First-principles data

| Crystal | Space group | System | expt. | Functional | Remark | Result |
|---|---|---|---|---|---|---|
| open-framework Si (Si24) | Cmcm | +1.6% uniaxial strain along [010], other dimensions held | - | BEEF-vdW | - | lowest optical phonon at the zone centre (negative if imaginary) 56.65 cm⁻¹ |
| Ag$_{2}$ZnSiSTe$_{3}$ | Cm | - | - | PBEsol | - | lowest optical phonon at the zone centre (negative if imaginary) 34.89 cm⁻¹ |
| MgTaIr2 | Pmmm | - | - | PBEsol | - | lowest optical phonon at the zone centre (negative if imaginary) 99.54 cm⁻¹ |
| Ni2AgS4 | P2/m | - | - | MACE-MPA-0 (machine-learned potential) | - | lowest optical phonon at the zone centre (negative if imaginary) 59.78 cm⁻¹ |
| TiAuB | P$\bar{3}$m1 | - | - | PBEsol | - | lowest optical phonon at the zone centre (negative if imaginary) 55.60 cm⁻¹; resistivity from phonons at 300 K (in the basal plane) 33.06 μΩ cm; resistivity from phonons at 300 K (along c) 40.86 μΩ cm; electron-phonon coupling constant λ 0.230; electrons' mean free path at 300 K 7.178 nm |
| K$_{2}$GeCl$_{6}$ | I4/m | - | - | PBEsol+D3 | doubtful | lowest optical phonon at the zone centre (negative if imaginary) 25.29 cm⁻¹ |
| Cl | Cmce | at 8 GPa | - | r²SCAN+D3(BJ) | - | lowest optical phonon at the zone centre (negative if imaginary) 79.18 cm⁻¹ |
| Ga$_{5}$AlN$_{4}$As$_{2}$ | P3m1 | - | - | PET-MAD-S 1.6 (machine-learned potential) | - | lowest optical phonon at the zone centre (negative if imaginary) 47.32 cm⁻¹ |
| TiTaSb | I4/mmm | sheared by +5.4% between the [001] and [110] axes | - | r2SCAN | - | lowest optical phonon at the zone centre (negative if imaginary) 97.99 cm⁻¹ |
| Pb$_{4}$Si$_{3}$C | P3m1 | - | - | PBEsol | - | lowest optical phonon at the zone centre (negative if imaginary) 25.42 cm⁻¹ |
| Mg$_{2}$SiO$_{4}$ | P$\bar{3}$m1 | uniaxial [1$\bar{1}$00] strain of +2.4% | unstrained Mg2SiO4 (forsterite): refractive index = 1.67 (at 589 nm, single value for birefringent crystal) | r²SCAN+D3(BJ) | - | lowest optical phonon at the zone centre (negative if imaginary) 154.1 cm⁻¹; mean electronic relative permittivity 2.708; long-wavelength refractive index (mean over directions) 1.645 |
| Co$_{2}$NiAl$_{3}$ | C2/m | - | - | PBEsol | - | lowest optical phonon at the zone centre (negative if imaginary) 161.0 cm⁻¹ |
| CsZnBiF$_{6}$ | P312 | -1.5% isotropic strain within the (10$\bar{1}$0) plane | - | PBEsol | - | lowest optical phonon at the zone centre (negative if imaginary) -38.50 cm⁻¹; mean electronic relative permittivity 2.349; long-wavelength refractive index (mean over directions) 1.533 |
| InB$_{4}$NAs$_{4}$ | R3m | - | - | PBEsol | - | lowest optical phonon at the zone centre (negative if imaginary) 63.64 cm⁻¹ |
| Ti$_{3}$O | Cmcm | - | - | PBEsol | - | lowest optical phonon at the zone centre (negative if imaginary) 88.34 cm⁻¹ |
| BaCaAu2Ag2 | P-3m1 | at 2 GPa | - | r2SCAN | - | lowest optical phonon at the zone centre (negative if imaginary) 49.24 cm⁻¹ |
| MgLa$_{2}$SnO$_{6}$ | R$\bar{3}$ | - | - | HSE06 | - | lowest optical phonon at the zone centre (negative if imaginary) -40.07 cm⁻¹ |
| Nb$_{4}$Co$_{3}$Ir | I4/mmm | under uniaxial strain of -4.5% in the [110] direction, other dimensions fixed | - | HSE06 | - | lowest optical phonon at the zone centre (negative if imaginary) 12.22 cm⁻¹ |
| TaMoNiAl | F$\bar{4}$3m | - | - | PBEsol | - | lowest optical phonon at the zone centre (negative if imaginary) 163.1 cm⁻¹ |
| Nb$_{5}$Mo$_{3}$ | P4/mmm | external pressure of 1.5 GPa | - | r2SCAN | - | lowest optical phonon at the zone centre (negative if imaginary) 51.32 cm⁻¹ |
| tetragonal CHN | - | - | - | LDA | - | lowest optical phonon at the zone centre (negative if imaginary) 269.7 cm⁻¹ |
| C$_{28}$H$_{20}$N$_{2}$O$_{4}$ | C2/c | - | - | r²SCAN+D3(BJ) | - | lowest optical phonon at the zone centre (negative if imaginary) 30.43 cm⁻¹ |
| B1 TiC | - | uniaxial [110] strain of +1.5% | - | PBEsol | - | lowest optical phonon at the zone centre (negative if imaginary) 516.5 cm⁻¹ |
| CdPbTeO$_{6}$ | P312 | - | - | r2SCAN | - | lowest optical phonon at the zone centre (negative if imaginary) 69.53 cm⁻¹ |
| RaAuSF | P4/nmm | - | - | r2SCAN | - | lowest optical phonon at the zone centre (negative if imaginary) -116.6 cm⁻¹ |
| MgSrF2 | R-3m | - | - | PBEsol | - | lowest optical phonon at the zone centre (negative if imaginary) 31.32 cm⁻¹ |
| BaCdAg$_{2}$Zn | F222 | - | - | HSE06 | - | lowest optical phonon at the zone centre (negative if imaginary) 49.15 cm⁻¹ |
| GeO2 | C2221 | - | GeO2 (P42/mnm): electronic permittivity = 4.1 (in the basal plane); GeO2 (amorphous): refractive index = 1.6 | PBEsol | - | lowest optical phonon at the zone centre (negative if imaginary) -65.15 cm⁻¹; mean electronic relative permittivity 2.797; long-wavelength refractive index (mean over directions) 1.672 |
| Ti3MoCuNi | I4/mmm | +2% biaxial strain in the (110) plane, other dimensions held | - | CHGNet 0.3.0 (machine-learned potential) | - | lowest optical phonon at the zone centre (negative if imaginary) -48.11 cm⁻¹ |
| CrMnAl$_{2}$ | P4/mmm | - | - | HSEsol | doubtful | lowest optical phonon at the zone centre (negative if imaginary) 161.3 cm⁻¹ |
| CdZnAl$_{4}$O$_{8}$ | F$\bar{4}$3m | - | - | PBEsol | - | lowest optical phonon at the zone centre (negative if imaginary) 154.2 cm⁻¹; mean electronic relative permittivity 3.623; long-wavelength refractive index (mean over directions) 1.903; birefringence (extraordinary less ordinary index) 0.000 |
| NaAgF6 | R-3 | - | - | PBEsol | - | lowest optical phonon at the zone centre (negative if imaginary) 76.15 cm⁻¹; mean electronic relative permittivity 2.748; long-wavelength refractive index (mean over directions) 1.658 |